Computed values

## GaAl2InO6 (R3)
PBEsol results
static dielectric constant: 13.0

## CsTi4Cu2Bi2 (P4/mmm)
r2SCAN results
density: 6.57 g/cm³
cohesive energy: 3.70 eV/atom
states at Fermi level: 0.54 per eV per atom

## hexagonal Mn3Rh3GaSi2 (#189)
PBE results
density: 7.75 g/cm³
energy above competing phases: 112 meV/atom
cohesive energy: 4.95 eV/atom
states at Fermi level: 0.47 per eV per atom

## tetragonal MnNbO4 (#109)
PBE results
formation energy: -2.21 eV/atom

## monoclinic PtSeS (#7)
r²SCAN+rVV10 results
formation energy: -0.34 eV/atom

## hexagonal barium cobaltate, double counting: following, kelvin: 600
PBEsol+DMFT at 600 K, paramagnetic results
paramagnet's gap by DMFT: 0.0 eV
mass enhancement by DMFT: 2.6
electronic heat capacity coefficient γ by DMFT, per formula unit: 50.4 mJ/(mol K²)
paramagnet's largest lasting local moment along one axis by DMFT: 0.9 μB
largest instantaneous local moment along one axis by DMFT: 1.56 μB

## LaSc(BO3)2 (R-3)
PBE results
density: 4.15 g/cm³
energy above competing phases: 9 meV/atom
cohesive energy: 7.01 eV/atom

## B2 PdCu, [110] axis strained uniaxially by -2%
PBEsol results
mean Fermi velocity: 3.646 10⁵ m/s
Drude plasma energy (mean over directions): 5.896 eV
resistivity times mean free path, ρλ (mean over directions): 8.944 10⁻¹⁶ Ω m²
energy relative to the unstrained cell: 2.052 meV/atom
uniaxial stress, positive in tension: -2.202 GPa

## rock-salt zirconium mononitride (#225)
CHGNet 0.3.0 (machine-learned potential) results
volume: 12.3 Å³/atom
observed: volume = 11.99 Å³/atom (diffraction)

## trigonal RhCuAl2 (#156)
PET-MAD-S 1.6 (machine-learned potential) results
formation energy: -0.23 eV/atom

## triclinic lithium yttrium double molybdate (#2)
r2SCAN results
volume: 12.6 Å³/atom
observed: volume = 13.00 Å³/atom (diffraction)

## Na3BiMgO5 (P-1)
a learned potential, which relaxed it where DFT didn't results
volume, as a learned potential alone relaxes it: 11.79 Å³ per atom
formation energy, as a learned potential alone relaxes it: -1.852 eV per atom
energy above rivals, as a learned potential alone relaxes it: 9 meV per atom

## cubic LiMnAuAl (#216)
r2SCAN results
density: 8.03 g/cm³
energy above competing phases: 60 meV/atom
cohesive energy: 3.35 eV/atom
states at Fermi level: 0.18 per eV per atom

## ZrGa3SiTe (P4/nmm)
r²SCAN, for the best-conducting or the mean polarisation results
energy of the lowest plasmon for the best-conducting or the mean polarisation: 16.52 eV

## orthorhombic CsLi2VO4 (#44)
r2SCAN results
volume: 18.3 Å³/atom

## orthorhombic CdFeCoO4 (#74)
PBE+U results
formation energy: -1.47 eV/atom

## monoclinic NaCoF4 (#14)
r²SCAN+U results
largest atomic moment: 3.08 μB
magnetisation: 0.00 T
lead of parallel spins over the best other order: -46 meV per magnetic atom

## tetragonal Rb2LiTeI (#129)
DD-r²SCANH with spin-orbit coupling results
calculated band gap: 3.85 eV

## InAs grown in a hydrogen ambient (10^−2.5 bar, 800 °C, anion share 0.5) with Zn at a doping level of 10^18.6 cm⁻³ and given a post-growth anneal at 375 °C
VASP (PBEsol) results
remark: in holes, at the solubility limit
log10 of the doping limit per cm³: 20.52

## β-cristobalite-like carbon dioxide
PBEsol results
bulk modulus: 148 GPa
observed: bulk modulus = 136 GPa (V (partially collapsed β-cristobalite), EOS fit to 8-65 GPa data, XRD equation of state)

## rhombohedral Li7TaO6 (#146)
r2SCAN results
share of the lattice thermal conductivity that is tunnelling between modes at 300 K by the Boltzmann equation in r2SCAN: 20 %
ratio of the best direction's lattice thermal conductivity to the worst's at 300 K by the Boltzmann equation in r2SCAN: 1.38
lattice thermal conductivity in its worst direction at 300 K by the Boltzmann equation in r2SCAN: 3.27 W/(m K)
mean width of the phonons, as a share of their frequency, at 300 K by the Boltzmann equation in r2SCAN: 4.5 %
lattice thermal conductivity in its best direction at 300 K by the Boltzmann equation in r2SCAN: 4.52 W/(m K)
free path beyond which half of the heat is carried at 300 K by the Boltzmann equation in r2SCAN: 23.9 nm

## orthorhombic prussic acid (#44)
r²SCAN+D3 results
density: 1.17 g/cm³
energy above competing phases: 501 meV/atom

## cubic cadmium gallium sulfide (#227)
PBEsol results
static dielectric constant: 15.0
observed: CdGa2S4 (I-4): static permittivity = 9.6 (along c, 300 K)

## monoclinic K2Pd3S6 (#12)
r²SCAN+rVV10 results
net magnetic moment: 0.00 μB/atom

## trigonal InAlP2 (#156)
PBEsol results
lattice constant a: 3.997 Å
lattice constant c: 6.581 Å
density: 3.716 g/cm³
mean distance to the nearest neighbour: 2.410 Å
shortest distance from Al to its first shell of neighbours: 2.363 Å
longest distance from Al to its first shell of neighbours: 2.416 Å

## tetragonal Ba2FeSnO6 (#99)
r2SCAN results
largest atomic moment: 3.15 μB
magnetisation: 0.35 T
size of the spin polarisation at Fermi level: 100 %
lead of parallel spins over the best other order: 9 meV per magnetic atom

## monoclinic Cr2SbO6 (#12)
r²SCAN+U results
largest atomic moment: 2.19 μB
magnetisation: 0.63 T
lead of parallel spins over the best other order: 10 meV per magnetic atom

## rhombohedral InGa4As5 (#160)
PET-OMat-S (machine-learned potential) results
volume: 25.0 Å³/atom

## orthorhombic Ti3Mn2Sn3 (#63)
r2SCAN results
density: 6.92 g/cm³
cohesive energy: 4.00 eV/atom
states at Fermi level: 0.676 per eV per atom

## cubic Li2MnF4 (#227)
PBE results
net magnetic moment: 0.00 μB/atom

## cubic Fe2CoIr (#225)
r2SCAN results
largest atomic moment: 3.27 μB
magnetisation: 2.12 T
size of the spin polarisation at Fermi level: 59 %
lead of parallel spins over the best other order: 182.5 meV per magnetic atom

## monoclinic antimony(III) phosphate (#11), nanosheet, 1L
PBE+D4 results
cleavage energy: 0.70 J/m2